DFT results

Task: estimate the r2SCAN+rVV10 result for monolayer MoTe₂ in contact with Al(111).
Answer: W_ad (unrelaxed) 0.424 J m⁻², interfacial spacing 3.26 Å and contact work function 4.04 eV

Task: estimate the r²SCAN result for tetragonal HfSiSe in #129.
Answer: first-neighbor distance r(Si–Si) 2.50 Å and Hf–Se nearest-neighbor distance 2.74 Å

Q: What does PBE0 give for chalcopyrite CdGeP2 in I-42d?
A: The average volume per atom is 22.4 Å3/atom.
Experiment gives it a volume of 22.15 Å³/atom (diffraction).

Q: What does r2SCAN+U+rVV10 give for TlPbVBr6 in P312?
A: The effective valence band density of states (300 K) is 2.7e+20 per cm³, the spacing between the uppermost valence band and the next one of like spin is 0.09 eV and the energy distance to the opposite-spin VBM is 0.24 eV.

Q: What does r2SCAN+rVV10 shifted to the HSE06 gap give for NbHTeSe in R3m?
A: The n(E ⊥ c) at 589 nm is 4.34 and the index of refraction along c at a wavelength of 589 nm is 3.74.

Q: What does r²SCAN give for rhombohedral lead germanide PbGe₃ in #166?
A: The softest optical mode frequency at q = 0 (negative if unstable) is 26.95 1/cm.

Task: estimate the r2SCAN shifted to the HSE06 gap result for monoclinic RbK₂OF in #11.
Answer: calculated energy difference ΔE (absorption onset minus band gap) 0.33 eV, direct absorption edge (α = 10 μm⁻¹) 3.71 eV, direct contribution to the absorption coefficient at 589 nm 0.00 per μm and ideal PCE at 0.5 μm absorber thickness (direct transitions only) 6.2 %

Q: What does PBEsol give for orthorhombic intermetallic Co₅Ni in #38?
A: The spin-resolved e-ph coupling parameter λ (minority spin) is 0.54 and the electron–phonon transport coupling constant λ_tr for minority-spin carriers is 0.58.

Task: estimate the r²SCAN result for rhombohedral hafnium zirconium oxide Hf₃Zr₉O₄ in #155.
Answer: average volume per atom 17.8 Å3/atom

Task: estimate the r²SCAN result for orthorhombic lithium uranium titanium sulfide LiUTiS₄ in #74.
Answer: Li–S nearest-neighbor distance 2.43 Å, Ti–S nearest-neighbor distance 2.50 Å and U–S nearest-neighbor distance 2.69 Å

Q: What does r²SCAN give for tetragonal strontium silver aluminum silicide Sr₂AgAl₄Si₃ in #115?
A: The EFG tensor eigenvalue V_zz for Sr is -1.69 ×10²¹ V/m², the electric field gradient asymmetry η at the strontium nucleus is 0.98, the magnitude of the Sr quadrupole coupling constant is 12.5 MHz, the highest ν_NQR(Sr) is 1.91 MHz, the EFG tensor eigenvalue V_zz for Ag is -9.76 ×10²¹ V/m² and the electric field gradient asymmetry η at the silver nucleus is 0.00.

Q: What does r2SCAN + SOC give for free holes in orthorhombic tantalum iridium silicide TaIrSi in #62 (remark: The undoped crystal's own electrons and holes change the coefficient by 10 μV/K or more up to 10²¹ per cm³ at 300 K, up to 10²¹ at 600 K and up to 10²¹ at 900 K, and the second set's often at heavier doping and lower temperature too. Those values, of which some even have their sign reversed, hang on the overlap, and on giving electrons and holes the same relaxation time. HSE06 gives these bands no gap)?
A: The Seebeck coefficient at 300 K and a carrier concentration of 1e+18 cm⁻³ is 0 μV K⁻¹, the Seebeck coefficient at 300 K and a carrier concentration of 1e+19 cm⁻³ is 0 μV K⁻¹, the Seebeck coefficient at 300 K and a carrier concentration of 1e+20 cm⁻³ is 0 μV K⁻¹ and the Seebeck coefficient at 300 K and a carrier concentration of 1e+21 cm⁻³ is 1 μV K⁻¹.

Q: What does r²SCAN give for tetragonal Hf₄CN in #109?
A: The Fermi-level DOS projected onto Hf 5d orbitals (per eV per Hf atom) is 0.56, the Fermi-level DOS projected onto C 2p orbitals (per eV per C atom) is 0.099 and the Fermi-level DOS projected onto N 2p orbitals (per eV per N atom) is 0.063.

Task: estimate the HSE06 result for CsCl-type NiMn.
Answer: D(E) averaged from about 0.2 eV below to about 0.2 eV above E_F 0.134 states/eV per atom, spin polarization near the Fermi level 100 % and highest spin moment of any atom 4.072 μ_B

Q: What does r²SCAN give for monoclinic cesium neptunium fluoride Cs₅Np₂F₁₂ in #12?
A: The unsigned on-site spin magnetic moment (Np, w/ SOC) is 2.90 μ_B and the total spin magnetic moment with spin-orbit coupling is 6.74 μB per formula unit.

Task: estimate the r2SCAN+D3(BJ) result for orthorhombic CS₂ in #64 (at a pressure of 0.5 GPa).
Answer: calculated smallest valence-to-conduction band gap at the same k-point 3.089 eV